Crystal & Space group & System & Method & Calculated bandgap [eV] & experiment \\
\hline
cesium hexafluoroantimonate & R-3 & - & HSE06 hybrid DFT & 7.85 & - \\
Sb2Te2Se & R3m & - & HSE06 hybrid DFT & 0.64 & Sb2Te2Se (alloy, R-3m): band gap = 0.42 eV (98 K, FTIR) \\
C14H15NO3S & P21 & - & r2SCAN+rVV10 & 3.16 & - \\
Y3RhPt2AlSn2 & Amm2 & - & r2SCAN meta-GGA & 0.00 & - \\
nickel chromite & Fd-3m & - & optB86b-vdW & 0.00 & optical gap = 1.8 eV (spinel, ceramic, 298 K, direct-transition plot, UV-Vis absorption) \\
Sr4AsI5 & C2/m & - & HSE06 hybrid DFT & 2.61 & - \\
Zn4AlGaO7 & P63/mmc & - & HSE06 hybrid DFT & 3.04 & - \\
Ag2CrBr6 & P-1 & - & r2SCAN+U+rVV10 & 0.00 & - \\
calcium fluoride & P42/mnm & - & DFT (PBEsol) & 6.79 & CaF2 (fluorite, Fm-3m): band gap = 12.0 eV \\
Y0.631Sc0.369N & Fm-3m & statistically disordered mixed crystal & HSE06 hybrid DFT & 1.06 & - \\
hexagonal dicobalt germanide & - & - & r2SCAN meta-GGA & 0.00 & band gap = 0 eV (hexagonal, metallic, no gap) \\
ZnAlAsSe & R3m & - & HSE06 hybrid DFT & 2.36 & - \\
Mg3Al2As4 & P-3m1 & - & HSE06 hybrid DFT & 0.32 & - \\
Au3Cu5 & Cmmm & - & HISS & 0.00 & - \\
HgMoO4 & P2/c & - & HSE06 hybrid DFT & 2.93 & - \\
tetragonal germanium dioxide & - & -2% strain applied along the [001] axis & DFT (PBEsol) & 1.79 & unstrained GeO2 (rutile, P42/mnm): band gap = 4.68 eV \\
Ta3Pd3Te14 & P21/m & - & HSE06 hybrid DFT & 0.00 & band gap = 0 eV (monoclinic layered, PdTe2 chains, metallic, no gap) \\
Al3BC & Pnma & - & r2SCAN meta-GGA & 0.72 & - \\
AgBe6Au11O24 & P-1 & - & DD-r2SCANH with spin-orbit coupling & 2.39 & - \\
manganese tungstate & P2/c & - & optB86b-vdW & 1.20 & - \\
K2Mg(SO4)2·2H2O & P-1 & - & HSE06 hybrid DFT & 7.35 & - \\
Mg3VBr8 & R-3m & - & r2SCAN+U+rVV10 & 3.22 & - \\
CsZnUTe3 & Cmcm & - & HSE06 hybrid DFT & 1.29 & - \\
Na3MnV3S8 & R-3m & - & HSE06 hybrid DFT & 0.82 & - \\